First-principles data

| Crystal | Symmetry | System | Method | Remark | Result | experiment |
|---|---|---|---|---|---|---|
| Fe11O20Zn4 | I4_1/a, No. 88 | - | r2SCAN+U | - | net moment 0.0 μB/atom | - |
| LaInPO | R-3m | holes | r2SCAN + SOC | - | highest power factor over relaxation time (300 K) 7.3 ×10¹⁰ W/(m K² s); highest power factor over relaxation time (600 K) 14 ×10¹⁰ W/(m K² s); highest power factor over relaxation time (900 K) 20 ×10¹⁰ W/(m K² s) | - |
| C6V23 | Fm-3m, No. 225 | - | r2SCAN | - | plasma frequency 1.80 eV; rms Fermi velocity 1.27 ×10⁵ m/s; resistivity times mean free path 21.7 ×10⁻¹⁶ Ω m² | - |
| bilayer of HfSe2 | - | - | r2SCAN+rVV10 | this method failed a lab check: work of separation | work of separation 0.284 J/m² | - |
| Mo5V4(110) | I4/mmm, No. 139 | 12.9 Å film | HSE06 | doubtful: it includes the strain energy of another functional's geometry | surface energy 3.0 J/m2 | - |
| thorium brannerite (O6ThTi2) | - | - | HSE06 | - | net moment 0.0 μB/atom | - |
| AlSiCN | P3m1 | interstitial H | r2SCAN | - | binding energy of one added H atom -2.68 eV; volume that one added H atom takes up 2.1 Å³; change of the cell's net moment with one H atom added 1 μB | - |
| CuSbSn | P3m1, No. 156 | - | r2SCAN+rVV10 | - | states at Fermi level with spin-orbit coupling 0.39 per eV per atom | - |
| fcc Co | - | -2% uniaxial strain along [001] | LDA | - | volume 10 Å³/atom | unstrained Co (Fm-3m): volume 11.17 Å³/atom (diffraction) |
| HfO2 | Pca2_1, No. 29 | Ti_Hf-Sr_Hf associate | PBE0 | the host may rearrange around Sr_Hf–Ti_Hf(0) | transition level above valence band (0/-2) 1.79 eV | - |
| As2O7V | P2_1, No. 4 | - | r2SCAN+U | - | shear modulus 31.7 GPa; Young's modulus 79.9 GPa; Poisson ratio 0.26; density 3.78 g/cm³; hydrostatic bulk modulus 44.5 GPa; universal anisotropy index 2.7 | - |
| AuCoSn4 | P4/mmm, No. 123 | - | r2SCAN | - | nearest neighbours (Co–Sn) 2.72 Å; nearest neighbours (Au–Sn) 2.87 Å | - |
| LaPdCuIn | R3m | - | r2SCAN | - | absorption of a small sphere in water (400 to 700 nm) 24 μm²/μm³; absorption of a small sphere in water (700 to 1350 nm) 6.3 μm²/μm³ | - |
| CsGeO2RbS | C2/m, No. 12 | - | r2SCAN | - | quadrupole coupling size (Rb) 23.1 MHz; highest NQR line (Rb) 11.6 MHz; field gradient Vzz (Ge) 11.9 ×10²¹ V/m²; field gradient's asymmetry (Ge) 0.84; quadrupole coupling size (Ge) 56.3 MHz; highest NQR line (Ge) 8.82 MHz | - |
| Ca2InSn | Amm2, No. 38 | - | r2SCAN | - | energy of formation -0.7 eV/atom | - |
| In4Au4BiSb3 | P-43m | - | HSE06 | - | calculated band gap 0.0 eV | - |
| GaNbO4 | C2/m | Fe on Nb's site | r2SCAN with HSE06 band edges | - | emission width at 300 K (hole capture at charge -2) 0.62 eV | - |
| Ge3NaP3 | Pmc2_1, No. 26 | - | r2SCAN | - | highest phonon frequency 400 cm-1; mean phonon frequency 219 cm-1; Debye temperature of the mean phonon frequency 420 K; widest phonon gap 72 cm-1; zero point energy 40.8 meV/atom; isochoric specific heat at 298 K 0.468 J/(g K) | - |
| C14H16N2O2 | P21 | - | r2SCAN+rVV10 | - | calculated band gap 3.4 eV | - |
| GaInIrO6 | P-31c, No. 163 | - | r2SCAN | - | hole mass (in the ab plane) 2.9 m_e; hole mass (along c) 2.2 m_e | - |
| O8Pd6Zr | Fm-3m, No. 225 | - | r2SCAN | - | density 6.61 g/cm³; energy above competing phases 44 meV/atom; cohesive energy 4.71 eV/atom | - |
| CrF6Pb | I4/m, No. 87 | - | MACE-MPA-0 (machine-learned potential) | doubtful | shear modulus (Hill average) 20.72 GPa; Young's modulus (Hill average) 51.16 GPa; elastic constant C11 59.08 GPa; elastic constant C12 38.47 GPa; elastic constant C13 -1.12 GPa; elastic constant C33 98.49 GPa | - |
| LaIrCuZn | R3m | - | r2SCAN | - | field gradient Vzz (La) -10.8 ×10²¹ V/m²; field gradient's asymmetry (La) 0.00; quadrupole coupling size (La) 53.6 MHz; highest NQR line (La) 11.5 MHz; field gradient Vzz (Cu) 6.14 ×10²¹ V/m²; field gradient's asymmetry (Cu) 0.00 | - |
| amorphous germanium-oxygen (33.3 at.% Ge and 66.7 at.% O) | - | point defect Cl_i, mean over sites | HSE06 | this method missed its lab check; a learned potential made the glass; only 2 of 6 sites gave a value | vertical level above valence band (charge +1 to 0) 4.99 eV; vertical level below conduction band (charge +1 to 0) 0.23 eV; vertical level above valence band (charge 0 to +1) -0.21 eV; vertical level below conduction band (charge 0 to +1) 5.43 eV | - |